Computed values

DFT-r2SCAN predicts that Ga5Ir2Sr5 [#12] has a formation energy of -0.4 eV per atom. PET-OMAD-S+D3(BJ) (machine-learned potential) predicts that potassium bismuth disulfide [#164] has a formation energy of -0.9 eV per atom. r2SCAN+rVV10 gives NpO3Rb [#221] a formation energy of -3.0 eV per atom. r2SCAN+rVV10 predicts that Ca3LaY2Te6 [C2/m] has a formation energy of -1.8 eV per atom. When GaPd (P213) is measured, the formation enthalpy is -143 kJ/mol (by high-temperature direct synthesis calorimetry). DFT (LDA) predicts that B20 GaPd has a formation energy of -0.7 eV per atom. PET-MAD-S 1.6 (machine-learned potential) predicts that As2BaMg2 [#139] has a formation energy of -1.1 eV per atom. DFT-r2SCAN gives calcium metatantalate [#60] a formation energy of -3.3 eV per atom. DFT-r2SCAN gives Mg2RhSn2 [#12] a formation energy of -0.3 eV per atom. DFT-PBEsol gives GeHfTa [#139] a formation energy of -0.6 eV per atom. r2SCAN+rVV10 gives I8K2U [#12] a formation energy of -1.1 eV per atom. DFT-r2SCAN predicts that LaN5TiZr2 [#62] has a formation energy of -1.8 eV per atom. LAK gives vanadium monoantimonide [#191] (remark: doubtful: it includes the strain energy of another functional's geometry) a formation energy of -0.1 eV per atom. DFT-r2SCAN predicts that MgCrV3S8 [R3m] has a formation energy of -1.1 eV per atom. DFT-r2SCAN gives CdMgSeTe [#24] a formation energy of -0.9 eV per atom. DFT-r2SCAN gives B2Ir2Sc [#139] a formation energy of -0.8 eV per atom. r2SCAN+rVV10 gives CdHgPoTe [#55] (non-spin-polarized) a formation energy of -0.2 eV per atom. TM predicts that MnO6SSr [#149] has a formation energy of -1.9 eV per atom. DFT-PBE predicts that tetragonal zircon bismuth orthovanadate [#141] has a formation energy of -2.0 eV per atom. r2SCAN+rVV10 gives InMnS3Y [#62] a formation energy of -1.4 eV per atom. DFT-r2SCAN predicts that Sr2CaPt4Ge3 [P-4m2] has a formation energy of -0.9 eV per atom. DFT-HSE06 predicts that BaO9Sn4 [#150] has a formation energy of -1.8 eV per atom. r2SCAN+rVV10 predicts that Pt4CuSb3 [R-3m] has a formation energy of -0.3 eV per atom. DFT-PBEsol predicts that Ag2Sb2MnS6 [C2/m] has a formation energy of -0.3 eV per atom. r2SCAN+rVV10 predicts that Tl5Br2F3 [C2/m] has a formation energy of -1.5 eV per atom. B3LYP gives BiGeRbS4 [#14] (remark: it relaxed far from the starting structure) a formation energy of -0.7 eV per atom. DFT-r2SCAN gives Al2ZnZr3 [#123] a formation energy of -0.4 eV per atom. DFT-r2SCAN predicts that Y2MgPd3 [P4/mmm] has a formation energy of -0.8 eV per atom. DFT-r2SCAN gives NbRhSi [Pnma] a formation energy of -0.9 eV per atom. r2SCAN+rVV10 predicts that a randomly mixed alloy of Ge0.057Cd0.943Te [#216] has a formation energy of -0.5 eV per atom. DFT-HSE06 predicts that Co2GaPtSc4 [#166] has a formation energy of -0.9 eV per atom. DFT-r2SCAN gives Sc2MoB6 [P6/mmm] a formation energy of -0.8 eV per atom. DFT-r2SCAN gives CoIrSn4 [#123] a formation energy of -0.1 eV per atom.